ScPtPdIn (F-43m), under biaxial strain of -3.6% in the (111) plane / MACE-MPA-0 (machine-learned potential) / lowest optical phonon at the zone centre (negative if imaginary): 67.33 cm⁻¹
LiBiTi2O6 (Pmm2) / PBEsol / lowest optical phonon at the zone centre (negative if imaginary): 71.01 cm⁻¹ / mean electronic relative permittivity: 5.216 / long-wavelength refractive index (mean over directions): 2.284
calcium magnesium silicide (Pnma) / r2SCANh / calculated least direct gap: 0.49 eV [expt.: band gap 0.26 eV (photoemission)]
V4C3 (Cmmm) / r2SCAN / formation energy: -0.58 eV per atom
VGeSb (P4/nmm), (1 0 0) surface plane, film 7.2 angstroms in thickness / HSE06 / calculated band gap: 0.00 eV
β-dipotassium sulfate / revPBE+D3 / formation energy: -1.92 eV per atom [expt.: formation enthalpy -1438 kJ/mol (orthorhombic)]
manganese(III) hydrogen diphosphate (P2_1/c) / HSE06 / calculated band gap: 3.76 eV
In4As3Te (I-42m), (1 0 1) surface plane, half a plane of As termination above In / r2SCAN+rVV10 / tensile surface stress averaged over directions: 1.4 N/m
Sc3RhAl3Sn2 (P-62m) / PBEsol+DMFT / calculated band gap: 0.00 eV
Sr2CdAsP (Cmc21) / r2SCAN+rVV10 / energy above hull: 7 meV/atom / cohesive energy: 3.48 eV/atom / density: 4.75 g/cm³
V6Mo3MnCr2 (Cmmm) / PBEsol / lowest optical phonon at the zone centre (negative if imaginary): 154.1 cm⁻¹
Fe3Ni (P4/mmm) / r2SCAN / elastic constant (C11): 302 GPa / elastic constant (C12): 85.8 GPa / elastic constant (C13): 164 GPa / elastic constant (C33): 246 GPa / elastic constant (C44): 114 GPa / elastic constant (C66): 73.2 GPa
Mg3HfPd4 (I4/mmm) / r2SCAN / width of hyperbolic range: 0.00 eV / mean interband ε2 from 800 to 2500 nm: 23
Y4Si3 (I-43d), (100) surface, ending in half a plane of Si over 2 Y / r2SCAN / work function: 3.44 eV
Li2AgRhCl6 (R3) / r2SCAN / volume: 20.1 Å³ per atom
Y6SeO12 (R-3), Mg(Y) / r2SCAN with HSE06 band edges (remark: further charges may be stable) / zero phonon line (electron capture at charge 0): 2.75 eV / relaxation energy (electron capture at charge 0): 1.31 eV / mean phonon energy (electron capture at charge 0): 56 meV / lower bound on the Huang Rhys factor (electron capture at charge 0): 23.3 / classical barrier to nonradiative capture (electron capture at charge 0): 0.39 eV / emission peak if radiative (electron capture at charge 0): 1.44 eV
wurtzite gallium mononitride (P6_3mc), Sb(Ga) / r2SCAN with HSE06 band edges (remark: further charges may be stable) / emission width at 300 K (hole capture at charge +1): 0.55 eV
NiZnGa2 (P42/mnm) / r2SCAN / bulk modulus: 100 GPa
Cd3BeSe4 (R3m) / PBEsol / bulk modulus: 55 GPa
BAs(110) (F-43m)/OsSi(110) (P2_13) stack / r2SCAN+rVV10 / work of separation: 2.50 J/m² / shortest distance across: 1.99 Å / interface dipole: -0.779 eV
ordered Mg0.2Cd0.8Te (I-4m2), (1110) surface plane, MgCd4Te5 termination above MgCd4Te5, from the bulk band edges / r2SCAN+rVV10 / surface ionization energy: 5.63 eV
TiRhCo2 (I4/mmm), at 4.5 GPa / HSE06 / lowest optical phonon at the zone centre (negative if imaginary): 95.94 cm⁻¹
aluminium orthovanadate (I-4), Mg(Al), under the most favorable growth conditions for the defect / r2SCAN with HSE06 band edges (remark: further charges may be stable) / formation energy with Fermi level at valence band top (charge 0): 2.21 eV / formation energy with Fermi level at valence band top (charge -1): 3.97 eV
Ta4Mo3Fe (Pmmm) / r2SCAN / mean Bader charge (Ta): 0.64 e / mean Bader charge (Mo): -0.60 e / mean Bader charge (Fe): -0.76 e